Computed values

| Crystal | Space group | measured | Functional | Remark | Result |
|---|---|---|---|---|---|
| La$_2$NiRhBi$_4$ | P$\bar{4}$m2 | - | r²SCAN+rVV10 | - | colour CIELAB (L*) 75; colour CIELAB (a*) 0.00; colour CIELAB (b*) 8; colour CIELAB (C*) 8 |
| Ba$_2$Ag$_3$InSb$_4$ | P$\bar{4}$m2 | - | r²SCAN+rVV10 | - | interband ε2 (3 eV) 14; interband ε2 (5 eV) 6.3 |
| Ca$_8$As$_5$P | I$\bar{4}$ | - | r²SCAN+rVV10 | - | elastic constant (C16) -2.5 GPa |
| AgAlS$_2$ (silver aluminium sulfide) | Aem2 | - | hybrid DFT (HSE06) | doubtful: it includes the strain energy of another functional's geometry | energy relative to the I-42d order 73.21 meV/atom |
| Ca$_2$Pt$_3$AgGe$_4$ | P$\bar{4}$m2 | - | DFT (r2SCAN) | - | colour CIELAB (L*) 82; colour CIELAB (a*) 0.00; colour CIELAB (b*) 14; colour CIELAB (C*) 14 |
| (10$\bar{1}$4)-oriented MgTiN$_2$ surface | R$\bar{3}$m | - | DFT (r2SCAN) | - | surface energy 1.2 J/m2 |
| Be$_2$Si$_2$PAs$_3$ | C2 | - | DFT-PBEsol | - | hole mass (harmonic mean over directions) 0.256 m_e; shear modulus (Hill average) 61.41 GPa; Young's modulus (Hill average) 148.8 GPa; Poisson's ratio (Hill average) 0.212; longitudinal speed of sound in a polycrystal 6.668 km/s |
| AuIn2 | Fm-3m | volume = 22.91 Å³/atom (diffraction) | DFT-PBEsol | - | volume 23 Å³/atom |
| Y3BBi | Cmmm | - | r²SCAN+rVV10 | - | quadrupole coupling size (Bi) 66.4 MHz; highest NQR line (Bi) 11.0 MHz |
| TiTaRhPt | I$\bar{4}$m2 | - | DFT (r2SCAN) | - | plasma frequency 4.77 eV; rms Fermi velocity 4.71 ×10⁵ m/s; resistivity times mean free path 11.0 ×10⁻¹⁶ Ω m²; lowest plasma frequency 4.69 eV; highest plasma frequency 4.81 eV; resistivity times mean free path along best axis 9.35 ×10⁻¹⁶ Ω m² |
| Pd5In2Cu | I4/mmm | - | DFT (r2SCAN) | - | resistivity from phonons at 300 K (in the basal plane) 10.43 μΩ cm; resistivity from phonons at 300 K (along c) 7.471 μΩ cm; electron-phonon coupling constant λ 0.167; electrons' mean free path at 300 K 18.26 nm |
| RbCeCoF6 | Imma | - | r²SCAN+U shifted to the HSE06 gap | - | refractive index at 589 nm (along a) 1.49; refractive index at 589 nm (along b) 1.49; refractive index at 589 nm (along c) 1.48 |
| ZrS3 | P21/m | highest zone-centre phonon = 527 cm⁻¹ (monoclinic ZrS3 type, Raman spectroscopy) | DFT (LDA) | without LO-TO splitting | top optical phonon 507 cm-1 |
| RhPd$_{14}$Sn | Amm2 | - | DFT (r2SCAN) | - | states at the Fermi level 1.19 per eV per atom |
| K$_2$SnO$_3$ (potassium stannate) | Pnma | - | DFT (r2SCAN) | - | electronic permittivity 2.94; ionic permittivity 5.03; refractive index 1.71; birefringence 0.124; reflectance below the gap 0.069; electronic polarisability 9.81 Å³ per formula unit |
| BaCaPd$_4$ | F$\bar{4}$3m | - | DFT (r2SCAN) | metallic, and in good metals electrons carry most of the heat | bulk over shear modulus 3.08; longitudinal sound speed 3.95 km/s; transverse sound speed 1.88 km/s; mean sound speed 2.11 km/s; Debye temperature 231 K; minimum lattice thermal conductivity 0.58 W/(m K) |